Measurements on Mn4Ta2O9 (P-3c1) find an ordered moment of 4.8 μB (trigonal corundum-derived, for Mn, 1 K, powder neutron diffraction). DFT-r2SCAN predicts that Mn4Ta2O9 [P-3c1] has a maximum local magnetic moment of 4.14 μB, a magnetisation μ_0M of 0.00 T and an energy gain of the FM state over the most stable alternative spin configuration of -65 meV per magnetic atom. DFT-r2SCAN predicts that NaY11Zr3TcO24 [P1, no. 1] (remark: the magnetic order is undecided) has a maximum local magnetic moment of 3.01 μB, a magnetisation μ_0M of 0.10 T and an energy gain of the FM state over the most stable alternative spin configuration of 0.0 meV per magnetic atom. HSEsol gives Cu8Mg4Ge4Te15Cl [Cm] (remark: the magnetic order is undecided) a maximum local magnetic moment of 0.19 μB and a magnetisation μ_0M of 0.01 T. DFT-HSE06 gives Cu4Mg4NiO9 [Cm, no. 8] a maximum local magnetic moment of 1.67 μB and a magnetisation μ_0M of 0.00 T. DFT-r2SCAN gives La2MnN2 [I4/mmm, no. 139] a maximum local magnetic moment of 3.13 μB, a magnetisation μ_0M of 0.00 T, an unsigned degree of spin polarisation at E_F of 0.00 % and an energy gain of the FM state over the most stable alternative spin configuration of -12 meV per magnetic atom. DFT-r2SCAN gives BaAu2NbS4 [Cm, no. 8] a maximum local magnetic moment of 0.24 μB, a magnetisation μ_0M of 0.00 T and an unsigned degree of spin polarisation at E_F of 12 %. r2SCAN+rVV10 gives VPdCuP2 [Pmn2_1, no. 31] a maximum local magnetic moment of 1.11 μB, a magnetisation μ_0M of 0.00 T and an unsigned degree of spin polarisation at E_F of 0.00 %. r2SCAN+U gives Sr3Ti6Ta2O21 [P6_3/mcm, no. 193] (remark: the magnetic order is undecided) a maximum local magnetic moment of 0.15 μB, a magnetisation μ_0M of 0.06 T and an unsigned degree of spin polarisation at E_F of 100 %.